Simulation summary

Ba2MgPt3Ga4 (P-4m2) by r²SCAN => formation energy -0.7 eV/atom
Mo3Ni20B6 (molybdenum nickel boride) (Imm2) by r²SCAN => formation energy -0.2 eV/atom
K4ScNp3Se8 (potassium scandium neptunium selenide) (R-3m) by r²SCAN+rVV10 => formation energy -1.8 eV/atom
ScGa5As (scandium gallium arsenide) (Pmm2) by r²SCAN => formation energy -0.4 eV/atom
VO2 (I4/m) by r²SCAN+U => formation energy -2.4 eV/atom [observed: VO2 (P21/c): formation enthalpy = -713.8 kJ/mol (298 K, Kubaschewski thermochemical tables)]
ordered In0.5Al0.25Ga0.25Te (P1) by WC (remark: doubtful: it includes the strain energy of another functional's geometry) => formation energy -0.2 eV/atom
NbO4P (Cmcm) by r²SCAN => formation energy -2.2 eV/atom
ZrW2MoSi4 (zirconium tungsten molybdenum silicide) (C2/m) by PET-OMat-S (machine-learned potential) => formation energy 0.0 eV/atom
Ca16GaGe15O48 (P-1) by r²SCANh => formation energy -2.5 eV/atom
NiPtO4 (nickel platinum oxide) (P-3m1), superlattice, 4/4 stacking by r²SCAN+rVV10 => formation energy -0.7 eV/atom
Pd2SnSi (P21/m) by r²SCAN => formation energy -0.5 eV/atom
K2MoO8PbW (R3m) by vdW-DF (remark: doubtful: it includes the strain energy of another functional's geometry) => formation energy -2.3 eV/atom